Simulation summary

Task: estimate the HSE06 with spin–orbit coupling result for the Hg₀.₅₆₂₅Cd₀.₃₁₂₅Mg₀.₁₂₅S₀.₃₇₅Se₀.₆₂₅/MgSe heterojunction, coherently strained to (001)-oriented InP.
Answer: band offset CBM(MgSe) − CBM(Hg₀.₅₆₂₅Cd₀.₃₁₂₅Mg₀.₁₂₅S₀.₃₇₅Se₀.₆₂₅) 1.789 eV, band offset VBM(Hg₀.₅₆₂₅Cd₀.₃₁₂₅Mg₀.₁₂₅S₀.₃₇₅Se₀.₆₂₅) − VBM(MgSe) 0.922 eV, theoretical band gap Eg of Hg₀.₅₆₂₅Cd₀.₃₁₂₅Mg₀.₁₂₅S₀.₃₇₅Se₀.₆₂₅ 0.813 eV and theoretical band gap Eg of MgSe 3.524 eV

Q: What does r2SCAN give for PdAs (Pnma)?
A: The width of the hyperbolic region is 0.00 eV and the mean ε2 over 800–2500 nm (interband only, no Drude term) is 48.

Task: estimate the PBEsol result for a substitutional Cu impurity at the Fe site (next to 8 Fe) in cubic Fe3 Ge1 (Fm-3m) (16.7% Cu-doped).
Answer: density of states N(E) averaged over approximately EF ± 0.4 eV 0.977 states/eV per atom, near-EF spin polarization -28.72 %, total spin moment ms of the cell 7.788 μ_B and largest local magnetic moment (spin contribution) 2.590 μ_B

Task: estimate the r2SCAN result for the P 2p core level of CuPt-type In₀.₅Ga₀.₅P (reference: CoP, in space group 62).
Answer: VBM-referenced binding energy (BE) 127.89 eV, core-level shift (CLS) -1.61 eV, initial-state shift -1.98 eV and BE shift due to core-hole screening 0.37 eV

Task: estimate the r2SCAN result for monoclinic Si4 V1 W1 (C2/m).
Answer: elastic tensor component C46 5.3 GPa

Task: estimate the r2SCAN result for tetragonal Ag1 Cu2 Y2 (P4/mbm).
Answer: shear modulus 15.2 GPa, elastic modulus (E) 42.8 GPa, Poisson's ratio 0.41, calculated density 6.74 g/cm3, bulk modulus of elasticity 76.1 GPa and universal elastic anisotropy index 0.61

Q: What does r2SCAN+U give for monoclinic Cu3 Mg1 O12 Si4 (P2/m) (remark: the magnetic order is undecided)?
A: The magnetic moment is 0.00 μB per atom.

Task: estimate the HSE06 result for monoclinic ordered Zr₀.₅Ti₀.₅O₂ (P2/c).
Answer: theoretical electronic band gap 4.75 eV
As measured, Zr0.5Ti0.5O2 (alloy, Pbcn) has a band gap of 3.65 eV (diffuse reflectance at room temperature).

Task: estimate the r2SCAN result for rhombohedral Fe2 Mn3 Pt3 (R-3m).
Answer: ΔHf -0.26 eV per atom

Q: What does r2SCAN give for tetragonal Sr₂CoOsO₆?
A: The magnetic moment is 0.00 μB per atom.

Task: estimate the r2SCAN+rVV10 result for the (102) face of monoclinic Bi1 In3 Te1 (P2₁/m).
Answer: E_vac − EF 4.21 eV

Task: estimate the r2SCAN result for Mg2TiO4 (P4122).
Answer: αV/3 at 1000 K 10.2 ppm/K and αV/3 at 1300 K 10.3 ppm/K

Q: What does r2SCAN shifted to the HSE06 gap with spin–orbit coupling give for orthorhombic Li2 O3 Po1 (Cmme)?
A: The direct absorption edge (α = 1 μm⁻¹) is 3.97 eV, the theoretical onset–gap separation (E_onset − E_gap) is 0.05 eV, the direct absorption edge (α = 10 μm⁻¹) is 4.24 eV, the coefficient of direct absorption for 589 nm light is 0.00 per μm and the theoretical maximum power conversion efficiency of a 0.5 μm thick solar cell from direct absorption is 0.0 %.

Task: estimate the r2SCAN result for orthorhombic Al3 Pt4 Zr2 (Cmce).
Answer: interband contribution to ε2 at 0.5 eV 53, interband contribution to ε2 at 0.75 eV 40, interband contribution to ε2 at 1 eV 35, interband contribution to ε2 at 1.25 eV 31, interband contribution to ε2 at 1.5 eV 27 and interband contribution to ε2 at 2 eV 18

Task: estimate the r2SCAN+rVV10 result for amorphous ZrO₂-SiO₂-HfO₂ (molar ratio 57:26:17) (remark: a learned potential made the glass).
Answer: electronic dielectric constant 4.06 and εs 17.7

Task: estimate the EAM (force field) result for tetragonal Cu5 Ni4 (I4/mmm).
Answer: bulk modulus B0 132 GPa